Simulation summary

compound, space group, system, functional, volume [Å³/atom], experimental value
AgIn2PSe2, I-4m2, +0.5% biaxial strain in the (001) plane, DFT-PBEsol, 26.7, -
Ba2Co2ClF7, P21/m, -, r2SCAN+U, 15.9, volume = 15.86 Å³/atom (diffraction)